DFT results

BaYIn2 intermetallic in P4/mmm, tetragonal
functional: r²SCAN
density of states at the Fermi level: 0.62 per eV per atom

Cs2Ba4Ag20Au3 in R3m
functional: r2SCAN+rVV10
calculated density: 8.42 g/cc
signed distance to the hull of all other phases (positive above): 58 meV per atom
atomisation energy per atom: 3.08 eV per atom
Fermi-level density of states: 0.53 per eV per atom

barium bismuth indium oxide (Ba4BiInO8) in Cmmm, orthorhombic
functional: r²SCAN
remark: has imaginary modes
static dielectric constant κ: 23.7

yttrium gallium nitride (Y4Ga2N) in I4/mmm, tetragonal
functional: r²SCAN
calculated density: 5.18 g/cc
signed distance to the hull of all other phases (positive above): 83 meV per atom
atomisation energy per atom: 4.79 eV per atom
Fermi-level density of states: 0.44 per eV per atom

barium magnesium fluoride (Ba2Mg7F18) in P-1, triclinic
functional: HSE06
theoretical band gap E_g: 9.63 eV

MgCN2 in R-3m, (01-12) surface, ending in N over MgC, from the bulk band edges
functional: HSE06
conduction band minimum below the vacuum level: 1.06 eV

La8Zn7C8Bi in Cm, monoclinic
functional: r²SCAN
K_0: 66 GPa

Zn4AsNBr2 in I-4, tetragonal
functional: r²SCAN
effective mass of electrons: 0.18 m_e

L21 Co2MnGa, (111) biaxial strain, ε = +1%
functional: HSE06
remark: doubtful
lowest zone-center optical phonon frequency (negative if imaginary): 170.0 cm⁻¹

SrMg6Al2 intermetallic in R-3m, rhombohedral, (10-11)-oriented surface
functional: r2SCAN+rVV10
electron work function: 2.98 eV

VIr3Al2 in P4/mmm
functional: r2SCAN+SOC
V orbital moment for magnetization along [1 −1 0]: 0.018 Bohr magnetons
V orbital moment for magnetization along [110]: 0.016 Bohr magnetons

C12H8Cl2N2O5 in P-1, triclinic
functional: r2SCAN+rVV10 shifted to the HSE06 gap
refractive index (589 nm, 46° from c): 1.54
n (λ = 589 nm, E at 33° to a): 2.02
refractive index n at 23° from [010] (λ = 589 nm): 2.09

TiNbMo intermetallic in P3m1, trigonal
functional: r²SCAN
Drude plasma frequency: 5.1 eV
rms electron speed at E_F: 0.38 ×10⁶ m/s
ħω_ln: 18 meV
ħω̄_2: 21 meV
electron-phonon coupling constant λ times mean square phonon energy: 330 meV²
energy below which phonons contribute 50% of the EPC constant λ: 20 meV

tetrataenite (NiFe), sheared by +1.12% between the [100] and [001] axes
functional: rev-vdW-DF2+SOC
net spin moment: 1.55 μ_B/atom
lab value: unstrained NiFe (alloy, Fm-3m): saturation moment per atom = 1.64 μB (magnetic induction)

thallium barium bismuth sulfide (TlBa2BiS5) in Cmc21, orthorhombic
functional: r2SCAN+rVV10
average volume per atom: 27.3 Å³ per atom

LaAuZn intermetallic in P-6m2, hexagonal
functional: r²SCAN
number of electrons in occupied 3d states per Zn atom: 9.9
occupied Zn 3d band centre relative to E_F: -7.46 eV

scandium manganese germanide (Sc3Mn2Ge3) in P63/mcm, hexagonal
functional: r²SCAN
largest sphere-integrated spin magnetisation: 3.81 Bohr magnetons
energy of the lowest competing magnetic order relative to the lowest altermagnetic order: -86 meV per magnetic atom

La2AgCuO2S2 in P-4m2
functional: HSE06
ε_∞: 5.89
index of refraction: 2.43
n_max − n_min: 0.117
below-gap reflectance: 0.173
electronic polarizability α_e: 21.2 Å³ per formula unit

LaMgZn4 intermetallic in P6/mmm, hexagonal
functional: r²SCAN
spectral position of the reflectivity minimum: 670 nm
reflectance at the dip: 52 %

FeRhGa2 intermetallic in P4/mmm, tetragonal
functional: r²SCAN
minimum iron–gallium bond distance d_min: 2.58 Å
minimum rhodium–gallium bond distance d_min: 2.59 Å

Bi3InS6 in R3m, Bi vacancy, site 3a at 0 0 0
functional: HSE06
(3+/3-) thermodynamic transition level above the valence band edge: 0.89 eV
(3+/3-) thermodynamic transition level below the conduction band edge: 0.57 eV

cesium silver neptunium chloride (CsAgNpCl6) in Imma, orthorhombic
functional: r2SCAN+U
ΔE_f: -1.79 eV per atom

lanthanum silver gallium germanide (LaAg2GaGe) in P4/nmm, tetragonal, (1 1 2)-oriented surface
functional: r²SCAN
electron work function: 3.92 eV

L21 Pd2ZrIn
functional: r²SCAN
average Bader volume per Pd atom: 20.0 Å^3
average Bader volume per Zr atom: 13.7 Å^3
average Bader volume per In atom: 17.6 Å^3

tetragonal YC2 in I4/mmm
functional: PET-OMat-S (machine-learned potential)
average volume per atom: 14.0 Å³ per atom
lab value: volume = 13.95 Å³/atom (diffraction)

strontium bismuth oxide (SrBiO3) in R3, rhombohedral
functional: r2SCAN's bands fitted to HSE06's (with spin-orbit coupling)
electronic band gap used (HSE06 hybrid functional, spin-orbit effects included): 2.90 eV

Zr3SeS2 in R32, rhombohedral
functional: PET-OMAD-S (machine-learned potential)
K_0: 135 GPa

trilead diarsenate (Pb3(AsO4)2) in R-3m, rhombohedral
functional: r2SCAN shifted to the HSE06 gap
direct absorption onset at α = 1 μm⁻¹: 4.41 eV
theoretical absorption onset relative to the band gap: 0.14 eV
direct absorption onset at α = 10 μm⁻¹: 5.04 eV
α_dir(589 nm): 0.00 per μm
ideal PCE at 0.5 μm absorber thickness (direct transitions only): 0.0 %

silver nickel tin fluoride (Ag2NiSnF8) in P2/m, monoclinic
functional: r2SCAN+U shifted to the HSE06 gap
direct absorption onset at α = 1 μm⁻¹: 3.80 eV
theoretical absorption onset relative to the band gap: 0.64 eV
direct absorption onset at α = 10 μm⁻¹: 5.12 eV
α_dir(589 nm): 0.00 per μm
ideal PCE at 0.5 μm absorber thickness (direct transitions only): 0.7 %

NbW5Mo intermetallic in Fmm2, orthorhombic
functional: r²SCAN
largest W–ligand distance in the first coordination shell: 3.239 Å

hexagonal magnesium(0001) with a cubic trimolybdenum silicide (100) overlayer, coincidence cell 2
functional: r2SCAN+rVV10
work of separation: 2.30 J m-2
shortest film–substrate distance: 2.64 Å
work function of Mo3Si minus that of Mg: 0.868 eV

amorphous Ge36As28Te26S10
functional: r2SCAN+rVV10
remark: a learned potential made the glass; its conductivities tend to be high
amorphous limit of thermal conductivity (Cahill–Pohl) at 300 K: 0.36 W m⁻¹ K⁻¹
high-temperature limit of the Cahill-Pohl minimum thermal conductivity: 0.37 W m⁻¹ K⁻¹
speed of sound (longitudinal): 2.84 km s⁻¹
S-wave velocity: 1.61 km s⁻¹